First-principles data

HSE06 + spin-orbit coupling predicts that holes in ZnGa2Se2S2 (C2, no. 5) has a Seebeck coefficient at 300 K (doping 1e+18 per cm³) of 480 μV/K, a Seebeck coefficient at 300 K (doping 1e+19 per cm³) of 288 μV/K, a Seebeck coefficient at 300 K (doping 1e+20 per cm³) of 136 μV/K and a Seebeck coefficient at 300 K (doping 1e+21 per cm³) of 73 μV/K.
r2SCAN+rVV10 gives K3Mn2H2Cl5 (Immm) a density-of-states mass of the electrons of 11.75 mₑ, a density-of-states mass of the holes of 7.27 mₑ, an electrons' least distance to the next band, among the states near their edge of 0.00 eV, an electron mass in the lightest direction of 6.13 mₑ, an electron mass in the heaviest direction of 35.42 mₑ and a distance from the electrons' edge to the other spin's of 0.00 eV.
r2SCAN meta-GGA gives a Mg_Ag center in Au6Ag2Zn3 (C2/m, no. 12) (1 in every 6 substituted) a mean distance from the doped site to its 12 nearest neighbours of 2.866 Å and a change in volume per atom of 0.070 %.
r2SCAN meta-GGA predicts that BaSrGe4 (Immm, no. 71) has a formation energy of -0.51 eV per atom.
In the lab, ErVO4 (I41/amd) shows a C11 of 256.6 GPa (Brillouin scattering), a C12 of 53 GPa (Brillouin scattering) and a C13 of 79 GPa (Brillouin scattering). vdW-DF2 gives ErVO4 (I41/amd, no. 141) an isotropic shear modulus of 51.2 GPa, an isotropic Young's modulus of 136 GPa, an isotropic Poisson's ratio of 0.325, an elastic constant C11 of 238 GPa, an elastic constant C12 of 46.7 GPa and an elastic constant C13 of 81.2 GPa.
r2SCAN meta-GGA gives TiTa3V8 (P3m1, no. 156) a states at the Fermi level per eV per atom of its element (Ti 3d) of 1.50, a states at the Fermi level per eV per atom of its element (Ta 5d) of 0.69 and a states at the Fermi level per eV per atom of its element (V 3d) of 1.05.
r2SCAN+U gives CoSb2O6 (P-31m, no. 162) a bulk modulus of 144 GPa.
r2SCAN+rVV10 gives LiScSb4O8 (P-4b2, no. 117) a density of 5.13 g/cm³, an energy above competing phases of -6 meV/atom and a cohesive energy of 4.84 eV/atom.
r2SCAN meta-GGA gives calcium-intercalated graphite (CaC6) a colour CIELAB (L*) of 85, a colour CIELAB (a*) of 3, a colour CIELAB (b*) of 5 and a colour CIELAB (C*) of 6.
r2SCAN meta-GGA gives Sc6AlAs2Se3 (C2/m, no. 12) an electrons per atom (filled shells, Sc 3d) of 1.9, a band centre from the Fermi level (filled shells, Sc 3d) of -2.81 eV, an electrons per atom (filled shells, Al 3p) of 2.6, a band centre from the Fermi level (filled shells, Al 3p) of -1.45 eV, an electrons per atom (filled shells, As 4s) of 1.6 and a band centre from the Fermi level (filled shells, As 4s) of -11.50 eV.
PBEsol + spin-orbit coupling gives Sc5Sb4Te (I4/m, no. 87) a resistivity rise at 300 K of 0.37 % per K, a resistivity at 77 K of 2.7 μΩ cm, a resistivity of 8nm wire along best of three axes at 300 K of 36 μΩ cm, a current weighted mean free path at 300 K of 14 nm, a Drude lifetime at 300 K of 22 fs and an electronic thermal conductivity by Wiedemann Franz at 300 K of 38 W/(m K).
r2SCAN with HSE06 band edges gives an Al_N center in 4H-AlN (P63mc, no. 186) (Wyckoff position 2a at (0, 0, 0.31), chemical potentials most favourable to the defect) (remark: further charges may be stable) a formation energy with Fermi level at valence band top (charge +2) of 1.89 eV, a formation energy with Fermi level at valence band top (charge +1) of 5.23 eV, a formation energy with Fermi level at valence band top (charge 0) of 9.03 eV, a formation energy with Fermi level at valence band top (charge -1) of 13.00 eV and a formation energy with Fermi level at valence band top (charge -2) of 17.81 eV.
r2SCAN meta-GGA gives YSc2As3 (P-3m1, no. 164) a mean Bader basin volume (Y) of 15.2 Å³, a mean Bader basin volume (Sc) of 11.2 Å³ and a mean Bader basin volume (As) of 31.2 Å³.
r2SCAN with HSE06 band edges predicts that Ta3Ag on amorphous SiO2 (remark: a learned potential made the glass; doubtful) has a hole barrier of 5.35 eV.
r2SCAN meta-GGA gives CuZr2S4 (Fd-3m) a highest phonon energy of 47 meV.
r2SCAN meta-GGA predicts that La2ScMg6 (P6/mmm, no. 191) has a mean Bader basin volume (La) of 32.3 Å³, a mean Bader basin volume (Sc) of 23.9 Å³ and a mean Bader basin volume (Mg) of 21.9 Å³.